First-principles data

* orthorhombic Ba2In2Se5 (barium indium selenide) [Pbca]: HSE06 calculated band-gap energy 2.36 eV
* LaAlOSe2 [P4/nmm]: PBE0 calculated band-gap energy 2.94 eV
* hexagonal Sc2Se (scandium selenide) [P63/mmc]: HSE06 calculated band-gap energy 0.00 eV
* Lu0.625Gd0.375TaO4 [P2/c], randomly substituted solid solution: HSE06 calculated band-gap energy 5.73 eV
* tetragonal Sm4Si2O7S3 [I41/amd]: HSE06 (remark: 4f levels left out) calculated band-gap energy 3.60 eV
* cubic CaPdF6 (calcium palladium fluoride) [Fm-3m], +2% biaxial strain in the (111) plane: r2SCAN calculated band-gap energy 2.55 eV
* rhombohedral LiBiS2 (lithium bismuth sulfide) [R-3m], +1.5% biaxial strain in the (0001) plane, other dimensions held: DD-r2SCANH calculated band-gap energy 2.16 eV
* cubic antiperovskite Ca3SiO: HSE06 calculated band-gap energy 0.47 eV; vs lab value: Ca3SiO (Pnma): band gap 0.87 eV (powder, diffuse reflectance)
* monoclinic ordered Cs0.5Rb0.5FeSe2 [C2]: HSE06 calculated band-gap energy 2.08 eV
* orthorhombic KAsO2 (potassium metaarsenite) [Pbcm]: r2SCAN calculated band-gap energy 4.25 eV
* MgSnAsP [Cc]: HSE06 calculated band-gap energy 1.69 eV
* monoclinic ordered Ga0.4Al0.6P [Cm]: r2SCAN0 calculated band-gap energy 3.09 eV
* FeNi9Cu2 [P4/mmm]: PBEsol calculated band-gap energy 0.00 eV
* orthorhombic IrPTe [Pca21], (010) slab, 18.2 Å film: rev-vdW-DF2 calculated band-gap energy 0.59 eV
* cubic Tl3TaS4 (thallium tantalum sulfide) [I-43m]: vdW-DF3-opt2 calculated band-gap energy 2.43 eV; vs lab value: band gap 2.6 eV
* tetragonal intermetallic ZrRhAl5 [P4/mmm], -2.4% biaxial strain in the (100) plane: HSE06 calculated band-gap energy 0.00 eV
* tetragonal CdP2 (cadmium diphosphide) [I4122]: vdW-DF-cx calculated band-gap energy 0.60 eV; vs lab value: CdP2 (phase not stated): band gap 2.02 eV
* monoclinic YAg(CO3)2 [C2/c]: HSE06 calculated band-gap energy 4.95 eV
* triclinic C18H4Cl4N4S4 [P-1]: DD-RSH-CAM calculated band-gap energy 2.70 eV
* monoclinic Ca2Nb2O7 (calcium pyroniobate) [P21]: an optimally tuned hybrid with spin-orbit coupling calculated band-gap energy 5.25 eV; vs lab value: Ca2Nb2O7 (phase not stated): band gap 4.3 eV (powder)
* tetragonal Li2BaSbP [I4mm]: revTPSS (remark: doubtful: the gap is so narrow that the bands may be crossed or inverted) calculated band-gap energy 0.07 eV
* Sc5Co4Ni [P4/mmm], +0.8% uniaxial strain along [100]: PBEsol calculated band-gap energy 0.00 eV
* tetragonal Ni5SiTe2 [I4/mmm]: HSE06 calculated band-gap energy 0.00 eV
* Ba4AgI5 [Immm]: HSE06 calculated band-gap energy 0.00 eV